Computed values

compound	space group	case	theory	total magnetic moment per atom [μB/atom]	experiment
Cr2C	Pbcn	-	DFT (r2SCAN)	0.00	-
CuHfTaTe₅	P2₁/c	-	r2SCAN+rVV10	0.00	-
NiSb₂O₄	P4₂/mbc	-	DFT (r2SCAN)	0.00	-
Cs2CuMnCl6	I4/mmm	-	DFT (r2SCAN)	0.40	-
andalusite-type Al₂GeO₅	-	-	DFT (r2SCAN)	0.00	-
Co₃Ni	I4/mmm	ε_[110] = -1%, uniaxial	DFT (r2SCAN)	1.53	-
NaCd2MoF8	Cmmm	-	r2SCAN+U	0.25	-
Fe₅Sn	C2/m	(010) surface plane, film thickness 8.2 Å	hybrid DFT (HSE06)	2.42	-
LaEuGe2O7	C2	-	DFT (r2SCAN)	0.55	-
In₂Sb₂Te₃	R3̄m	-	rev-vdW-DF2	0.00	-
Fe₅Ni₆Ge	P4/mmm	-	DFT (r2SCAN)	1.49	-
C₅H₈Cl₃MnNO	P2₁/c	-	r2SCAN+rVV10	0.00	-
Bi₂CuMnS₅	Cmc2₁	-	DFT (r2SCAN)	0.44	-
AgNiAuF6	P-31c	-	r2SCAN+U	0.00	-
GeCrTe₃	R3̄	-	r2SCAN+rVV10	0.60	saturation moment per atom 0.6 μB (layered van der Waals honeycomb, single crystal, 2 K, isothermal magnetization)
CaScSiO₄F	P2₁2₁2₁	-	DFT (r2SCAN)	0.00	-